Formula	Space group	System	Theory	Remark	Result	experiment
O6 Os1 Ta1 Tl1	Cm	-	r²SCAN	-	electron density of states mass 4.3 m_e; effective density of conduction states at 300 K 2.2e+20 per cm³; distance to the next conduction band of its spin 0.05 eV; distance to the conduction bottom of the other spin 0.09 eV; hole mass 4.8 m_e; hole density of states mass 3.8 m_e	-
Co1 Ga3	Cmcm	-	r²SCAN	-	Neel temperature 191 K; mean field temperature 281 K; Curie Weiss temperature 115 K; magnon bandwidth 432 meV; fastest magnon speed 69 km/s; slowest magnon speed 39 km/s	-
Al1 Mo6 Si1	Pm-3	-	r²SCAN	-	absorption of a small sphere in water (400 to 700 nm) 9.0 μm²/μm³; absorption of a small sphere in water (700 to 1350 nm) 3.6 μm²/μm³	-
α-Al2O3	R-3c	interstitial Cu complexed with a La-on-Al substitution	PBE0	La_Al–Cu_i(+4) may not be converged	binding energy (positive if they attract) (La_Al(+1) + Cu_i(+3) → La_Al–Cu_i(+4)) -0.37 eV	-
Os2 Pu1	Fd-3m	-	r²SCAN	-	density 19.2 g/cm³	Os2 Pu1 (MgZn2 type, P63/mmc): density = 19.2 g/cm³ (X-ray)
B2 F1 La1 O4	Pbca	-	r²SCAN	-	shear modulus 35.7 GPa; Young's modulus 94.0 GPa; Poisson ratio 0.32; density 4.23 g/cm³; hydrostatic bulk modulus 81.9 GPa; universal anisotropy index 2.2	-
Ca2MnVO7	Cm	-	r²SCAN+U	-	volume 15 Å³/atom	-
O12 Sc4 Ti3	P-1	-	r²SCAN	-	electron density of states mass 7.3 m_e; effective density of conduction states at 300 K 5e+20 per cm³; distance to the next conduction band 0.03 eV; hole mass 5.0 m_e; hole density of states mass 8.8 m_e; effective density of valence states at 300 K 6.5e+20 per cm³	-
A-site-ordered perovskite CaCu3Ti4O12(1 0 0) surface	-	-	r²SCAN	may be polar	surface energy 1.3 J/m2	-
Ba1 O7 Sc4	Pmn21	in the BaGa4O7 lattice	PBEsol	-	onset of strong absorption (10 per μm) 4.702 eV; reflectance at 589 nm 13.45 %; refractive index at 589 nm 2.158; extinction coefficient at 589 nm 0.000; refractive index at 193 nm 2.583; extinction coefficient at 193 nm 1.388	-
Ag3 Ni1 Rh2	C2/m	-	MACE-MPA-0 (machine-learned potential)	-	volume 15 Å³/atom	-
Al1 Cl6 Ir1	C2	gap: HSE06	the Bethe-Salpeter equation (on r²SCAN's bands, from HSE06's gap)	-	photon energy of the first bright exciton (counted from HSE06's gap) 3.30 eV	-
Ba3Zn2As4	C2/m	-	HSE06 + SOC	-	undoped Seebeck coefficient (best conducting, 300 K) -46 μV/K; undoped Seebeck coefficient (best conducting, 600 K) -57 μV/K; undoped Seebeck coefficient (best conducting, 900 K) -63 μV/K; undoped Seebeck coefficient (second, 300 K) 39 μV/K; undoped Seebeck coefficient (second, 600 K) 44 μV/K; undoped Seebeck coefficient (second, 900 K) 41 μV/K	-
LaGaSe2	Pm	-	r²SCAN+rVV10	-	electron effective mass 0.54 m_e	-
Al2 Fe1 O4	P1	-	r²SCAN+U	-	hole mass (at 11° from a) 5.1 m_e; hole mass (at 11° from the normal to the ac plane) 5.4 m_e	-
Al4 Sr1 Zn3	P4/mmm	-	r²SCAN	metallic, and in good metals electrons carry most of the heat	electronic thermal conductivity by Wiedemann Franz at 300 K 73 W/(m K); bulk over shear modulus 1.48; longitudinal sound speed 5.50 km/s; transverse sound speed 3.28 km/s; mean sound speed 3.63 km/s; Debye temperature 403 K; minimum lattice thermal conductivity 0.94 W/(m K)	-
GaAl4P4As	R3m	-	PET-OMat-S (machine-learned potential)	-	lowest optical phonon at the zone centre (negative if imaginary) 56.52 cm⁻¹; mean lattice thermal conductivity at 300 K 40.91 W/(m K); lattice thermal conductivity across the c axis at 300 K 48.37 W/(m K); lattice thermal conductivity along the c axis at 300 K 26.01 W/(m K); mean lattice thermal conductivity at 300 K with a single isotope of each element 41.35 W/(m K)	-
Sr3Pt4Cd7	C2/m	-	r²SCAN	-	shear modulus 23 GPa; Young's modulus 61 GPa	-
Cd2 Eu1 P2	P-3m1	-	r²SCAN	-	magnetic moment 1.4 μB/atom	saturation moment per atom = 1.38 μB (trigonal CaAl2Si2-type, 1.8 K, magnetometry)
Cs3OsN3	P63/m	-	r²SCAN+rVV10	-	theoretical band gap 2.4 eV	-
Ge3 Mn2 O8	C2/m	-	r²SCAN	-	volume 11 Å³/atom	-
BaRh2Sn	R-3m	-	r²SCAN	-	shear modulus 28.1 GPa; Young's modulus 73.7 GPa; Poisson ratio 0.31; density 7.57 g/cm³; hydrostatic bulk modulus 60.5 GPa; universal anisotropy index 2.1	-
Cd1 Cl3 Rb1	Pnma	-	r²SCAN+rVV10	-	volume 27 Å³/atom	volume = 26.90 Å³/atom (diffraction)
Cu3 Si1	C2/m	-	HSE06	-	density of states within about 0.4 eV of the Fermi level 0.240 states/eV per atom	-
wurtzite BN	-	(11-20)-plane biaxial strain: -1%	PBEsol	-	lowest optical phonon at the zone centre (negative if imaginary) 468.4 cm⁻¹; mean lattice thermal conductivity at 300 K 782.5 W/(m K); lattice thermal conductivity across the c axis at 300 K 799.9 W/(m K); lattice thermal conductivity along the c axis at 300 K 747.7 W/(m K); mean lattice thermal conductivity at 300 K with a single isotope of each element 1435 W/(m K)	unstrained BN (P63/mmc): thermal conductivity = 4.8 W/(m K) (along c, 295 K, time-domain thermoreflectance); unstrained BN (cubic, F-43m): thermal conductivity = 6 W/(cm K) (polycrystal); unstrained BN (hexagonal): thermal conductivity = 0.62 W/(cm K) (in the basal plane, 293 K, pyrolytic (CVD), turbostratic)
P1 Sr1 Te3	P21/c	-	r²SCAN+rVV10	-	elastic constant (C46) -3.8 GPa	-
Ca6 Li2 N3 Na1 Te3	C2/m	-	PBEsol	doubtful: it relaxed to a cell whose proportions differ from the given one's by over 8%	formation energy -1.1 eV/atom	-
Hf1 Mn1	Fd-3m	-	r²SCAN	-	elastic constant (C11) 210 GPa; elastic constant (C12) 43.8 GPa; elastic constant (C44) 70.0 GPa	-
Ni3In2S2	R-3m	-	r²SCAN	-	nearest neighbours (Ni–S) 2.15 Å; nearest neighbours (Ni–In) 2.69 Å	-
Nd4 O7 Se3 Si2	I41/amd	-	r²SCAN	-	formation energy -3.1 eV/atom	-
double perovskite Ba2YSbO6	-	-	DD-r²SCANH with spin-orbit coupling	-	excess of the least direct gap over the band gap by DD-r2SCANH 0.00 eV	-
Na1 Pr1 Te2	Fd-3m	Na interstitial	r²SCAN+rVV10 with HSE06 band edges	4f levels left out	transition level above valence band (+1/0) 1.60 eV; transition level below conduction band (+1/0) 0.02 eV	-